| Compound | Space group | System | measured | Functional | Remark | Highest-frequency Γ mode without LO–TO splitting [cm⁻¹] |
|---|---|---|---|---|---|---|
| AuAg3TeSe | R3 | under biaxial strain of +1.6% in the (0001) plane, other dimensions fixed | - | DFT-r2SCAN | without LO-TO splitting | 199 |
| Cu3CrTi4 | P4/mmm | - | - | PET-OMat-S (machine-learned potential) | without LO-TO splitting | 271 |
| Ca2BaSbAs | P4mm | - | - | r²SCAN+rVV10 | without LO-TO splitting | 273 |
| InCl2Br | C2/m | +1.5% [010]/[001] shear strain | - | rVV10 | without LO-TO splitting | 263 |
| BiSbSe2Te | P21/m | at 2 GPa | BiSbSe2Te (alloy, R-3m) at ambient pressure: highest zone-centre phonon 186.6 cm⁻¹ (5 K, Raman) | rVV10 | without LO-TO splitting | 176 |
| Sb3GaN4 | P3m1 | - | - | DFT-r2SCAN | without LO-TO splitting | 674 |
| AuSb3O6 | P2/m | - | - | WC | without LO-TO splitting | 573 |
| Zn4CsP3 | P4/mmm | - | - | DFT-r2SCAN | without LO-TO splitting | 319 |
| ZnPb2SeS2 | C2/c | with the lattice vectors of Pb2SnSeS2 | - | DFT-r2SCAN | without LO-TO splitting | 235 |
| PtSBr2 | P21/m | - | - | vdW-DF-C09 | without LO-TO splitting | 373 |
| Ga2PN | P4/mmm | ε_biax = +2.4% in the (001) plane | - | DFT-HSE06 | without LO-TO splitting | 425 |
| PbSe2 | C2/m | - | - | r²SCAN+rVV10 | has imaginary modes; without LO-TO splitting | 272 |